Q: What unit cell volume has been measured for Pa (bct, I4/mmm, 2 atoms per cell, 291 K)?
A: 50.42 Å³.

Q: What unit cell volume has been measured for BeTe (zincblende, F-43m, Z = 4)?
A: 174.7 Å³.

Task: give the experimental result for Ba3Yb4O9 (R3, hexagonal axes, 48 atoms per cell, diffraction).
Answer: unit cell volume 785.9 Å³

Task: give the experimental result for LaBMoO6 (P21, 54 atoms per cell, 293 K, diffraction).
Answer: unit cell volume 690.5 Å³

Q: What unit cell volume has been measured for LiMnInF6 (P321, 27 atoms per cell)?
A: 324 Å³.

Q: What unit cell volume has been measured for CuH3C3S3N3Cl (Pa-3, 112 atoms per cell, 302 K, diffraction)?
A: 1621 Å³.

Task: give the experimental result for Cs2GeCl6 (K2PtCl6 type, Fm-3m, Z = 4).
Answer: unit cell volume 1071 Å³

Q: What unit cell volume has been measured for HgMg3 (Na3As type, P63/mmc, Z = 2)?
A: 176.7 Å³.

Task: give the experimental result for NbN (hexagonal epsilon, P63/mmc, 8 atoms per cell, powder, 300 K, synchrotron angle-dispersive XRD refinement).
Answer: unit cell volume 85.35 Å³

Q: What unit cell volume has been measured for La2O2S (hexagonal, P-3m1, 5 atoms per cell, powder, XRD Rietveld refinement)?
A: 98.77 Å³.

Q: What unit cell volume has been measured for YCuGe (P63mc, Z = 2, polycrystal, powder X-ray diffraction)?
A: 113.2 Å³.

Task: give the experimental result for MnTiO3 (R-3, hexagonal axes, Z = 6, powder).
Answer: unit cell volume 326.7 Å³

Task: give the experimental result for Ba2SmSbO6 (Fm-3m, 40 atoms per cell, diffraction).
Answer: unit cell volume 614.8 Å³

Task: give the experimental result for K2HC3N3O3 (Cmcm, Z = 4, 150 K, diffraction).
Answer: unit cell volume 589.5 Å³

Task: give the experimental result for TlI (Cmcm, 8 atoms per cell, diffraction).
Answer: unit cell volume 309.4 Å³

Task: give the experimental result for Ta2NiS5 (orthorhombic, Cmcm, Z = 4, earlier experimental structure determination).
Answer: unit cell volume 626.2 Å³